We ran DFT-r2SCAN on La2MnZnAs2O2 in P-4m2, no. 115 and found that its frequency of the highest phonon mode is 528 1/cm, its highest Γ-point LO phonon wavenumber is 520 1/cm, its phonon band centre is 200 1/cm, its Debye temperature θD from the average phonon frequency is 384 K, its widest gap in the phonon density of states is 16 1/cm and its zero-point energy is 37.2 meV atom⁻¹.

We ran DFT-r2SCAN on Y3InS6 in Pnnm and found that its frequency of the highest phonon mode is 399 1/cm, its highest Γ-point LO phonon wavenumber is 399 1/cm, its phonon band centre is 196 1/cm, its Debye temperature θD from the average phonon frequency is 376 K, its widest gap in the phonon density of states is 21 1/cm and its zero-point energy is 36.4 meV atom⁻¹.

When wurtzite copper hydride is calculated with DFT-r2SCAN, the frequency of the highest phonon mode is 1200 1/cm, the phonon band centre is 601 1/cm, the Debye temperature θD from the average phonon frequency is 1154 K, the widest gap in the phonon density of states is 739 1/cm, the zero-point energy is 111.8 meV atom⁻¹ and the cv at 298 K is 0.432 J/g·K.

We ran r2SCAN+rVV10 on 2H-tungsten diselenide in P63/mmc, no. 194 and found that its frequency of the highest phonon mode is 310 1/cm, its phonon band centre is 190 1/cm, its Debye temperature θD from the average phonon frequency is 364 K, its widest gap in the phonon density of states is 35 1/cm, its zero-point energy is 35.3 meV atom⁻¹ and its cv at 298 K is 0.203 J/g·K. As measured, WSe2 (P63/mmc) has a Debye temperature of 235 K (polycrystal, calorimetric, relaxation calorimetry).

We ran DFT-r2SCAN on perovskite-type LaRh3B and found that its frequency of the highest phonon mode is 583 1/cm, its phonon band centre is 205 1/cm, its Debye temperature θD from the average phonon frequency is 393 K, its widest gap in the phonon density of states is 216 1/cm, its zero-point energy is 38.1 meV atom⁻¹ and its cv at 298 K is 0.244 J/g·K.

When Rb3UF7 in Cm, no. 8 is calculated with r2SCAN+U, the frequency of the highest phonon mode is 489 1/cm, the highest Γ-point LO phonon wavenumber is 489 1/cm, the phonon band centre is 183 1/cm, the Debye temperature θD from the average phonon frequency is 351 K, the widest gap in the phonon density of states is 51 1/cm and the zero-point energy is 34.0 meV atom⁻¹.

We ran DFT-r2SCAN on SrAcAl3O7 in Cmm2, no. 35 and found that its frequency of the highest phonon mode is 943 1/cm, its highest Γ-point LO phonon wavenumber is 943 1/cm, its phonon band centre is 406 1/cm, its Debye temperature θD from the average phonon frequency is 778 K, its widest gap in the phonon density of states is 66 1/cm and its zero-point energy is 75.4 meV atom⁻¹.

When InTeBr in P21/c, no. 14 is calculated with r2SCAN+rVV10, the frequency of the highest phonon mode is 224 1/cm, the highest Γ-point LO phonon wavenumber is 224 1/cm, the phonon band centre is 104 1/cm, the Debye temperature θD from the average phonon frequency is 200 K, the widest gap in the phonon density of states is 30 1/cm and the zero-point energy is 19.4 meV atom⁻¹.

When Sr3CaCoO6 in R-3c is calculated with r2SCAN+U, the frequency of the highest phonon mode is 571 1/cm, the highest Γ-point LO phonon wavenumber is 570 1/cm, the phonon band centre is 301 1/cm, the Debye temperature θD from the average phonon frequency is 577 K, the widest gap in the phonon density of states is 0 1/cm and the zero-point energy is 55.9 meV atom⁻¹.

When cesium hexafluorosilicate in Fm-3m, no. 225 is calculated with DFT-r2SCAN, the frequency of the highest phonon mode is 773 1/cm, the highest Γ-point LO phonon wavenumber is 773 1/cm, the phonon band centre is 298 1/cm, the Debye temperature θD from the average phonon frequency is 572 K, the widest gap in the phonon density of states is 154 1/cm and the zero-point energy is 55.5 meV atom⁻¹.

We ran DFT-r2SCAN on Rb2(H3PO4)(SeO4) in Pc, no. 7 and found that its frequency of the highest phonon mode is 2778 1/cm, its highest Γ-point LO phonon wavenumber is 2778 1/cm, its phonon band centre is 624 1/cm, its Debye temperature θD from the average phonon frequency is 1197 K, its widest gap in the phonon density of states is 1069 1/cm and its zero-point energy is 116.1 meV atom⁻¹.